DFT results

At the r²SCAN+rVV10 level, the Ba2Mg2P3(10-1) surface [C2/m, monoclinic] (terminated by Mg over BaP, from the bulk band edges) shows a conduction band minimum below the vacuum level of 2.42 eV. At the HSE06+SOC level, mobile electrons in TiSnO4 [I-4m2, tetragonal] shows a Seebeck coefficient at 300 K and a carrier concentration of 1e+18 cm⁻³ of -602 uV/K, a Seebeck coefficient at 300 K and a carrier concentration of 1e+19 cm⁻³ of -403 uV/K, a Seebeck coefficient at 300 K and a carrier concentration of 1e+20 cm⁻³ of -205 uV/K and a Seebeck coefficient at 300 K and a carrier concentration of 1e+21 cm⁻³ of -41 uV/K. At the r²SCAN+rVV10 level, MnCr2VTe6 [R3] shows a m(Mn) of 3.97 μ_B and a m(V) of 2.23 μ_B. According to r2SCAN, LaFeRuSi2 [I-4m2] has a volume dependence of the magnetic moment, ∂ln m/∂ln V of 0.88 and a bulk modulus of elasticity of 116 GPa. According to PET-OMAD-S (machine-learned potential), Cd4SnSe3Te2 [R3m, rhombohedral] has a Hill shear modulus of 23.32 GPa, a Young's modulus (Voigt–Reuss–Hill average) of 61.53 GPa, an elastic modulus C11 of 86.58 GPa, an elastic modulus C12 of 39.92 GPa, an elastic modulus C13 of 45.17 GPa and an elastic modulus C33 of 77.48 GPa. At the r²SCAN+rVV10 level, Sr2ScGaTe5 [Cmc21, orthorhombic] shows an elastic tensor component C11 of 82.5 GPa, an elastic tensor component C12 of 18.9 GPa, an elastic tensor component C13 of 26.3 GPa, an elastic tensor component C22 of 52.0 GPa, an elastic tensor component C23 of 28.0 GPa and an elastic tensor component C33 of 54.1 GPa. At the HSE06+D3(BJ) level, HfMoS4 [R3m, rhombohedral] shows an average volume per atom of 18.6 Å3/atom. According to MACE-MPA-0 (machine-learned potential), plattnerite (PbO2) has an average volume per atom of 14.9 Å3/atom. Experimentally, PbO2 (P42/mnm) has a volume of 13.88 Å³/atom (diffraction). According to r²SCAN+rVV10, tetragonal CuMnAs(100) covered by trigonal PtSe2(0001) has a work of separation W_sep of 0.69 J/m2, a d_min (film–substrate) of 2.44 Å and a work function difference (PtSe2 minus CuMnAs) of 0.68 eV. At the r²SCAN+rVV10 level, P63/mmc Na3Sb(10-10) on C2/c Y2SiO5(11-1) shows a work of separation W_sep of 0.95 J/m2, a d_min (film–substrate) of 2.20 Å and an interfacial dipole shift of 0.27 eV. At the r²SCAN+U level, MnPtO4 [Cmmm] (remark: has imaginary modes; may be too low, without LO-TO splitting) shows a frequency of the highest phonon mode of 748 cm-1. According to r2SCAN, Cu19As2 [P-3, trigonal] has a net spin moment of 0.00 μ_B/atom. At the r²SCAN+SOC level, Sc3OsC4 [C2/m, monoclinic] (remark: The undoped crystal's own electrons and holes change the coefficient by 10 μV/K or more up to 10²¹ per cm³ at 300 K, up to 10²¹ at 600 K and up to 10²¹ at 900 K, and the second set's often at heavier doping and lower temperature too. Those values hang on the overlap, and on giving electrons and holes the same relaxation time. r2SCAN can close a real gap. HSE06 gives these bands no gap) shows an intrinsic S at 300 K of 15 uV/K, an intrinsic S at 600 K of 23 uV/K and an intrinsic S at 900 K of 24 uV/K. At the r2SCAN level, NiUSe3 [Pnma, orthorhombic] shows a PDOS(EF) of nickel 3d orbitals per eV per atom of Ni of 0.15, a PDOS(EF) of uranium 6d orbitals per eV per atom of U of 0.019, a PDOS(EF) of uranium 5f orbitals per eV per atom of U of 0.097 and a PDOS(EF) of selenium 4p orbitals per eV per atom of Se of 0.039. At the r²SCAN+rVV10 with HSE06 band edges level, a cadmium monovacancy in Cu2CdGeTe2Se2 [C2, monoclinic] shows an acceptor ionization energy (0/1-) of 0.04 eV, an E_CBM - E(0/1-) of 0.75 eV, an E(1-/2-) - E_VBM of 0.15 eV and an E_CBM - E(1-/2-) of 0.64 eV. According to r2SCAN, Y3MnPt12 [P4/mmm, tetragonal] has a N(EF) of 0.80 per eV per atom. At the r2SCAN level, VSe [P63/mmc, hexagonal] shows an E_hull of 0.0 meV/atom, a cohesive energy (E_coh) of 4.66 eV/atom and a mass per unit volume of 5.86 g/cm3. According to r²SCAN+rVV10, ordered Cs0.5Rb0.375K0.125H [R-3m, rhombohedral] has a Vzz at the Rb nucleus of 2.14 ×10²¹ V/m², a Rb-site field-gradient asymmetry parameter of 0.43, a magnitude of e²qQ/h at the Rb site of 6.91 MHz, a highest Rb NQR frequency of 3.56 MHz, a Vzz at the K nucleus of 0.58 ×10²¹ V/m² and a K-site field-gradient asymmetry parameter of 0.00. At the r²SCAN+D3(BJ) level, K2Li2SeTe [P4mm] (-2.4% uniaxial strain along [110]) shows a lowest q = 0 optical phonon frequency ν_opt (minus sign if imaginary) of 80.92 cm-1, an orientationally averaged electronic relative permittivity εr,∞ of 3.972 and a polarization-averaged long-wavelength refractive index of 1.993. According to HSE06+SOC, holes in Bi2ZnO4 [C2/m, monoclinic] has a maximum power factor per unit relaxation time (PF/τ) at 300 K of 6.0 ×10¹⁰ W/(m K² s), a maximum power factor per unit relaxation time (PF/τ) at 600 K of 20 ×10¹⁰ W/(m K² s) and a maximum power factor per unit relaxation time (PF/τ) at 900 K of 37 ×10¹⁰ W/(m K² s). According to r²SCAN+rVV10, C7H5CaNO5 [P21/c, monoclinic] has a nearest-neighbour O–H distance of 0.98 Å, a nearest-neighbour C–H distance of 1.08 Å, a nearest-neighbour C–O distance of 1.24 Å, a nearest-neighbour C–N distance of 1.33 Å, a minimum C–C interatomic distance of 1.39 Å and a nearest-neighbour Ca–O distance of 2.30 Å. According to r²SCAN+rVV10, CsGaSe2-mC64 has an incompressibility of 28 GPa. According to SG4, KSeBiS [Cm] has a formation energy from the elements of -0.66 eV/atom. At the r²SCAN+rVV10 level, Cr2(SO4)3 [R-3] shows a Cr spin moment of 2.40 μ_B.